First-principles data

compound  symmetry  system  functional  remark  formation energy per atom [eV per atom]  lab value
NiAgCu₃  R3m  -  HSE  doubtful  0.09  -
Ga₂Al₂AsSb₃  Fmm2  Amm2-ordered  r²SCAN  -  -0.30  -
Au₃Ag₄In₂  C2/m  -  r²SCAN  -  -0.13  -
WIrGe  F-43m  -  GGA-PBEsol  -  0.04  -
SnHg₄Se₂Te₃  Cm  -  GGA-PBEsol  -  -0.15  -
InSbSeTe₂  C2/m  -  r²SCAN+D3(BJ)  -  -0.35  -
eta-TiNi3  P63/mmc  -  PBE+D3  -  -0.52  formation enthalpy -140.3 kJ/mol, or -0.3635 eV/atom
BaSi0.5Ge0.5O3  P212121  random alloy  r²SCAN  -  -2.85  -
NdIr₂  Fd-3m  -  r²SCAN+rVV10, corrected for spin-orbit coupling  -  -0.78  formation enthalpy -202.8 kJ/mol, or -0.7006 eV/atom (powder, direct synthesis calorimetry)
MgCo₄Ga₃  P4/mmm  -  TM  doubtful: it includes the strain energy of another functional's geometry  -0.29  -
BaAu₁₁Ga  C2/m  -  r²SCAN  -  -0.25  -
Pd₂CrSe₄  P4₁22  -  r²SCAN  -  -0.49  -
Ga₃Te₄  P-43m  -  r²SCAN+rVV10  -  -0.29  -
Y2Pd6Si  R-3m  -  GGA-PBEsol  -  -0.91  -
CdMgSTe  Pmm2  -  PET-OMAD-S (machine-learned potential)  -  -0.78  -
ZnVAlO₄  Imma  -  HSE  -  -2.61  -
ScMoC2  P63/mmc  -  HSE  -  -0.44  -
Ca2Au3In4Ge2  Cmmm  -  r²SCAN  -  -0.51  -
Mg₂TiNb₂In  Amm2  superlattice, 1/1 stacking  GGA-PBEsol  -  0.18  -
NaRh₂GeAs  I4mm  -  r²SCAN  -  -0.60  -
Ba₂MgZnSb₄  I-4m2  -  r²SCAN+rVV10  -  -0.84  -
HgBeZn₂S₂Se₂  P2  -  DFT-LDA  -  -0.65  -
Cs2LaBiSe4  P2/m  -  TM  -  -1.35  -
BiSnGeO5  P1  -  r²SCAN+rVV10  -  -1.68  -